r2SCAN+rVV10 gives C10H12N6O in C2/c, no. 15 a number of 2p electrons per carbon atom in filled states of 2.7, a VBM-referenced center of mass of the occupied C 2p partial DOS of -5.21 eV, a number of 1s electrons per hydrogen atom in filled states of 0.6, a VBM-referenced center of mass of the occupied H 1s partial DOS of -5.27 eV, a number of 2p electrons per oxygen atom in filled states of 4.4 and a VBM-referenced center of mass of the occupied O 2p partial DOS of -3.38 eV.
r2SCAN0 predicts that Ca7Mg16PtF48 in Cm has an energy above the lowest-energy combination of other phases of 66 meV/atom.
Experiment gives CaO (Fm-3m) a band gap of 7.0 eV. Experiment gives CaO (NaCl structure, Fm-3m) a smallest direct gap of 6.88 eV (2 K, at X). HSE06 hybrid DFT gives CaO in Pm-3m, no. 221 a computed direct band gap of 4.82 eV and a computed band gap in the presence of spin-orbit coupling of 4.48 eV.
r2SCAN meta-GGA predicts that Mg3AgAu6 in P21/m has an electric field gradient (EFG) Vzz at silver nuclei of 3.44 ×10²¹ V/m² and an Ag quadrupolar asymmetry parameter ηQ of 0.19.
r2SCAN meta-GGA predicts that Ga5Pt3Zr2 in Cmc21, no. 36 has an electronic DOS at the Fermi energy of 0.38 per eV per atom.
HSE06 hybrid DFT gives CuTbPbSe3 in Pnma, no. 62 (remark: 4f levels left out) a computed direct band gap of 2.14 eV.
r2SCAN+rVV10 gives amorphous Al57Si43 oxynitride with 49% N (remark: a learned potential made the glass) a Cahill–Pohl κ_min at 300 K of 1.5 W/(m·K), a high-temperature k_min from the Cahill model of 2.1 W/(m·K), a longitudinal elastic wave speed of 8.81 km s⁻¹ and a transverse speed of sound of 4.98 km s⁻¹.
r2SCAN meta-GGA predicts that RbLi2Be2F7 in P21/c has a mean atoms-in-molecules (AIM) charge on Rb of 0.93 e, a mean atoms-in-molecules (AIM) charge on Li of 0.91 e, a mean atoms-in-molecules (AIM) charge on Be of 1.78 e and a mean atoms-in-molecules (AIM) charge on F of -0.90 e.
HSE06+SOC gives InP/In0.75Ga0.25As0.3125P0.6875, coherently strained to (001)-oriented In0.75Ga0.25As0.3125P0.6875 a CBM of In0.75Ga0.25As0.3125P0.6875 relative to InP of -0.0937 eV, a VBM of InP relative to In0.75Ga0.25As0.3125P0.6875 of -0.137 eV, a computed band gap Eg of InP of 1.40 eV and a computed band gap Eg of In0.75Ga0.25As0.3125P0.6875 of 1.17 eV.
DFT (PBEsol) predicts that SnMgS2 in P3m1, no. 156 has a total (electronic + ionic) dielectric constant of 18.1.
r2SCAN meta-GGA predicts that Ga3FeY3Ge2 in P-62m, no. 189 (remark: metallic, and in good metals electrons carry most of the heat) has a Pugh's ductility index (B/G) of 1.43, a speed of sound (longitudinal) of 5.09 km s⁻¹, a transverse elastic wave velocity vt of 3.06 km s⁻¹, an average sound velocity of 3.39 km s⁻¹, a Debye temperature θD of 375 K and a κL,min of 0.86 W/(m·K).
r2SCAN meta-GGA predicts that Y6Ge2SiS14 in P3, no. 143 has a G-modulus of 30 GPa and an elastic modulus of 78 GPa.
r2SCAN+rVV10 gives La3SbSe2 in Immm a 450 nm reflectance of 25 %, a 550 nm reflectance of 25 %, a 633 nm reflectance of 21 % and a 650 nm reflectance of 19 %.
HSE06 hybrid DFT predicts that AgNiS2O8 in P-1, no. 2 has a maximum absolute local magnetic moment on Ni (atomic-sphere integration) of 1.74 μ_B, a maximum absolute local magnetic moment on Ag (atomic-sphere integration) of 0.42 μ_B and a maximum absolute local magnetic moment on O (atomic-sphere integration) of 0.11 μ_B.
r2SCAN+rVV10 predicts that the (10-12) surface of AlK3Cs6Sb4 in P63/mmc, no. 194 (top layer a half layer of Cs, then Sb, 2 K, Cs, 2 Cs, K, Al, 2 Cs, 2 Sb and 2 Sb) has an out-of-plane displacement of outer cesium atoms (positive away from the slab centre) of 0.05 Å.
r2SCAN+rVV10 gives Ca8As5Br in I-4, no. 82 an energy above the ground-state hull of 0.0 meV/atom, a cohesion energy of 3.98 eV atom⁻¹ and a ρ of 3.62 g/cm^3.